Computed values

Compound  Symmetry  System  Method  Remark  Result  experiment
film of Ti5Si4 (001) on ThNiSn (100)  -  -  r2SCAN+rVV10  this method failed a lab check: work of separation  work of separation 3.29 J/m²  -
SrAu2Ge2  P4/nmm, #129  -  DFT (r2SCAN)  -  permittivity at 633 nm (ε1) -5.6; permittivity at 633 nm (ε2) 11  -
NiTi3S6  P-31c, #163  neutral vacancy on the S sublattice, sulfur-rich environment  DFT (r2SCAN)  -  unrelaxed formation energy 3.42 eV  -
Cu4CdZnSn2S8  P-42m, #111  -  HSE06 with spin–orbit coupling  -  undoped Seebeck coefficient (a, 600 K) -558 μV/K; undoped Seebeck coefficient (a, 900 K) -344 μV/K; undoped Seebeck coefficient (c, 600 K) -610 μV/K; undoped Seebeck coefficient (c, 900 K) -405 μV/K  -
MnFeNiSn  F-43m, #216  -  DFT (r2SCAN)  -  log moment slope with log volume 0.74; hydrostatic bulk modulus 142 GPa  -
Mg3ZnO4  Pmmm, #47  under 4 GPa  hybrid DFT (HSE06)  -  calculated smallest direct gap 5.538 eV  -
KAuSe2  P4/mbm, #127  -  DFT (PBEsol)  -  volume 27.1 Å³/atom  volume 27.16 Å³/atom (diffraction)
TcCl3  R-3m  -  r2SCAN+rVV10  -  exfoliation energy 12.5 meV/Å²; exfoliation energy 47 meV/atom; layer ionisation energy 7.04 eV; layer electron affinity 5.92 eV  -
Be2Si2As3P  C2, #5  (30-1) surface plane  DFT (r2SCAN)  -  surface energy 1.08 J/m2  -
tantalum metal (Ta)  Im-3m, #229  -1.2% [111] uniaxial strain  DFT (r2SCAN)  -  resistivity times mean free path, ρλ (in the basal plane) 4.316 10⁻¹⁶ Ω m²; resistivity times mean free path, ρλ (along c) 4.329 10⁻¹⁶ Ω m²; energy relative to the unstrained cell 1.218 meV/atom; uniaxial stress, positive in tension -2.042 GPa  -
Li2TlBr3  P-4m2, #115  -  r2SCAN+rVV10 shifted to the HSE06 gap  -  onset of direct absorption at 1 per μm 4.57 eV; calculated onset above band gap 0.34 eV; onset of direct absorption at 10 per μm 4.82 eV; direct absorption at 589 nm 0.00 per μm; efficiency of an ideal solar cell 0.5 μm thick by direct absorption 0.0 %  -
Ca2LaRh  Cmcm, #63  -  DFT (r2SCAN)  -  interband ε2 (0.5 eV) 52; interband ε2 (0.75 eV) 35; interband ε2 (1 eV) 39; interband ε2 (1.25 eV) 29; interband ε2 (1.5 eV) 16; interband ε2 (2 eV) 15  -
SrNiTeO6  P312, #149  -  hybrid DFT (HSE06)  -  calculated band gap 3.22 eV  -
Li4Cl3Br  Pm-3m, #221  biaxial ε∥ = -1.2%, (001) plane  hybrid DFT (HSE06)  -  lowest optical phonon at the zone centre (negative if imaginary) 70.09 cm⁻¹  -
Rb2HgPdBr6  I4/mmm, #139  -  r2SCAN+rVV10  -  energy above hull 19 meV/atom; cohesive energy 2.67 eV/atom; density 4.93 g/cm³; formation energy with spin-orbit coupling -1.092 eV/atom  -
Ca2Ag5Zn5  Pmmm, #47  -  DFT (r2SCAN)  -  elastic constant (C11) 144 GPa; elastic constant (C12) 55.0 GPa; elastic constant (C13) 59.0 GPa; elastic constant (C22) 113 GPa; elastic constant (C23) 49.9 GPa; elastic constant (C33) 106 GPa  -